First-principles data

GGA-PBEsol gives tetragonal BeMn₃Te₄ [P-4m2] a magnetic moment of 0.0 μB per atom. r²SCAN predicts that trigonal Ru₂OF₅ [P3₁21] has a calculated least direct gap of 0.69 eV. PET-OMat (a learned potential that was trained on PBE), at its own relaxed structure and not DFT's gives cubic BZO [Pm-3m] a formation energy of -3.3 eV per atom. When BaZrO3 (Pm-3m) is measured, the formation enthalpy is -1780 kJ/mol (298 K, Barin's thermochemical tables). r2SCAN+rVV10 predicts that 62.4TiO₂–17.6Ga₂O₃–20SiO₂ glass (mol%) (remark: a learned potential made the glass) has an electronic dielectric constant of 4.13 and a static dielectric constant of 18.5. r²SCAN predicts that CrCdInF6 [P312] (remark: without LO-TO splitting) has a highest zone-center phonon of 503 cm⁻¹. r2SCAN+U predicts that Cs2Co3CrF12 [R-3m] has a nearest neighbours (Cr–F) of 1.91 Å, a nearest neighbours (Co–F) of 1.97 Å and a nearest neighbours (Cs–F) of 3.15 Å. r2SCAN+rVV10 gives cubic LaMg₂(100) grown on cubic aluminum phosphide (100) a shortest distance across of 2.56 Å. r2SCAN+rVV10 gives orthorhombic CsLuZnS₃ [Cmcm] an electrons per atom (filled shells, Cs 5p) of 6.0, a band centre from the valence band top (filled shells, Cs 5p) of -7.64 eV, an electrons per atom (filled shells, Lu 5d) of 2.0, an electrons per atom (filled shells, Lu 4f) of 14, a band centre from the valence band top (filled shells, Lu 4f) of -3.69 eV and an electrons per atom (filled shells, Zn 3d) of 10.